Calculated properties

DFT-r2SCAN gives Sr2MgOsO6 (I4/m, #87) a theoretical band gap E_g of the nonmetallic spin channel of 1.91 eV.
DFT-r2SCAN gives ordered In0.2Ga0.8N (Cm, #8) (under an applied pressure of 1.5 GPa) a hole eff. mass (directional harmonic avg.) of 0.363 mₑ.
DFT (LDA) gives CsNbCl3 (P6_3/mmc, #194) (remark: doubtful: a missing or small moment may come from starting with too little spin, or none) a density of electronic states g(E) within roughly 0.2 eV on either side of the Fermi level of 0.402 states/eV per atom.
r2SCAN+rVV10 gives face-centered cubic Rh (100)/monoclinic HfO2 (10-1) a closest atomic contact across the interface of 2.02 Å and an interface dipole potential of 0.724 eV.
DFT-r2SCAN predicts that Sr2PtCuGa4 (Amm2, #38) has a DOS at E_F with SOC of 0.41 per eV per atom.
DFT-r2SCAN predicts that Mg2Ag7In2 (Imm2, #44) has an unscreened plasma energy of the conduction electrons of 6.05 eV, a lowest bare plasma energy over all polarisations of 5.31 eV, a lowest bulk plasmon energy of 7.76 eV, a plasmonic figure of merit −ε′/ε″ at 633 nm of 1.1, a solar absorptance at zero transmittance of 22 % and a luminous transmittance of a 10 nm thick film of 25 %.
TASK predicts that YPtSb (F-43m) (-2.25% uniaxial strain along [111], other dimensions held) has a theoretical energy gap of 0.50 eV. When unstrained YPtSb (F-43m) is measured, the band gap is 0.16 eV (high-temperature resistivity).
DFT-r2SCAN gives Zr5NiSb3 (P6_3/mcm, #193) a thermal pressure slope ∂P_th/∂T along a at 300 K of 3.0 MPa/K, a ∂P_b/∂T at constant strain at 300 K of 3.0 MPa/K and a compressive thermal stress along c per unit temperature rise in a fixed cell at 300 K of 4.6 MPa/K.